DFT results

r2SCAN gives Sr$_{5}$Zr$_{3}$F$_{22}$ in P2$_{1}$2$_{1}$2 an atomic volume of 14 A^3/atom. In experiments on it, the volume is 13.49 Å³/atom (diffraction).
r²SCAN with HSE06 band edges gives O$_{i}$ in dolomite-type CaSn(BO$_{3}$)$_{2}$ (remark: further charges may be stable) a ZPL (e⁻ capture at q = 0) of 2.96 eV and a classical electron capture barrier for charge state 0 of 0.01 eV.
r2SCAN predicts that Sr$_{3}$Al$_{3}$Ge$_{2}$SbO$_{14}$ in P321 has a longitudinal e$_{max}$ of 0.41 C/m2, a max. longitudinal piezo coefficient d of 4.9 pC/N, a highest piezoelectric d constant for shear deformation of 9.8 pC/N, a magnitude of the piezoelectric charge constant under hydrostatic pressure of 0.0 pC/N, a highest longitudinal piezoelectric coefficient g of 55.4 mV m/N and a maximum piezoelectric coupling k² for the thickness mode of 1.2 %.
r2SCAN gives amorphous La22Ta22Te56 oxide (remark: a learned potential made the glass) a static relative permittivity ε$_{r}$ of 20.883.
r²SCAN+rVV10 predicts that I41md TaAs(103) on C2/m Sb2AsS2(20-1) (remark: this method failed a lab check: work of separation) has a work of separation per unit area of 0.48 J/m².
r2SCAN predicts that Pd$_{3}$Ag$_{2}$Ga in Cmmm has a ΔH$_{f}$ of -0.3 eV atom⁻¹.
HSE06 gives Ga2Al3As3Sb2 in Imm2 (-1.5% biaxial strain in the (001) plane) a first-shell As bond distance (max.) of 2.482 Å and a strain perpendicular to the (001) plane of 1.357 %.
Boltzmann equation in the hybrid HSE06 predicts that AgCoF$_{6}$ in P-1 (temperature: 300) (remark: without scattering by spins) has an average lattice thermal conductivity at 300 K from the Boltzmann transport equation (HSE06) of 2.68 W m⁻¹ K⁻¹, a lowest principal lattice thermal conductivity (LTC) at 300 K from an HSE06 phonon BTE calculation of 1.11 W m⁻¹ K⁻¹ and a ratio of κ$_{L}$ along the most conductive direction to that along the least conductive at 300 K (Boltzmann transport, HSE06) of 3.71.
r2SCAN predicts that NiRuRh2 in I4/mmm has an atomic volume of 13 A^3/atom.
r2SCAN gives Y$_{2}$CuInS$_{4}$ in Cmcm a hole effective mass along the b axis of 0.51 m_0, a hole eff. mass (a direction) of 0.57 m_0 and a hole effective mass along the c axis of 1.7 m_0.
r²SCAN+rVV10 gives 1L-GaGeTe/1L-SnSe$_{2}$ (remark: unreliable, as it has next to no gap) an interlayer adhesion energy of 12.74 meV Å⁻², an interlayer distance d of 3.586 Å and an interface dipole of -0.173 eV.
r2SCAN gives NaYW2O8 in I-4 a ΔE$_{hull}$ of 0.0 meV per atom, an energy of cohesion of 6.40 eV atom⁻¹, a D$_{calc}$ of 6.66 g cm⁻³ and a DFT+SOC formation energy of -2.735 eV atom⁻¹.